DFT results

DFT (r2SCAN) run on FeNi4Rh4 in #139 finished: mean atomic volume = 12.4 Å^3/atom
hybrid DFT (HSE06) run on LiHg2InS4 in #121 finished: mean atomic volume = 24.3 Å^3/atom
DFT (r2SCAN) run on YRu2Zn2B in #123 finished: mean atomic volume = 15.4 Å^3/atom
DFT (r2SCAN) run on Sr2Rh3Sn5 in Ibam finished: mean atomic volume = 23.0 Å^3/atom
DFT (r2SCAN) run on Cu72Si23Sb in P-6m2, no spin finished: mean atomic volume = 11.8 Å^3/atom
AFQMC run on cubic CaSiO3 perovskite in Pm-3m finished: mean atomic volume = 9.1 Å^3/atom; vs measured: CaSiO3 (P-1): volume 13.36 Å³/atom (diffraction)
rMS-RPBEl run on LaLuV2O8 in #119 finished: mean atomic volume = 14.4 Å^3/atom
DFT (r2SCAN) run on Cd4HgS4Te in #8, (001) in-plane biaxial strain of -1.6% finished: mean atomic volume = 27.0 Å^3/atom
MACE-MPA-0 (a learned potential that was trained on PBE), at its own relaxed structure and not DFT's run on cubic BaZrO3 in Pm-3m finished: mean atomic volume = 15.4 Å^3/atom; vs measured: volume 14.73 Å³/atom (diffraction)
DFT (r2SCAN) run on TiFePt2 in #59 finished: mean atomic volume = 14.6 Å^3/atom
r2SCAN+rVV10 run on antimony(III) telluride in #164 finished: mean atomic volume = 33.4 Å^3/atom; vs measured: Sb2Te3 (R-3m): volume 31.97 Å³/atom (302 K, diffraction)
PET-OMAD-S (machine-learned potential) run on Sr2Ca2Bi2Se in I4/mmm, at 2 GPa finished: mean atomic volume = 33.1 Å^3/atom
DFT (r2SCAN) run on Fe3GaSi2 in #19 finished: mean atomic volume = 11.6 Å^3/atom
r2SCAN+D4 run on GeTeS in P21/c finished: mean atomic volume = 30.3 Å^3/atom
hybrid DFT (HSE06) run on Ca2PtBi3 in #155 finished: mean atomic volume = 29.2 Å^3/atom
DFT (r2SCAN) run on La2Au3Al6 in #189 finished: mean atomic volume = 21.1 Å^3/atom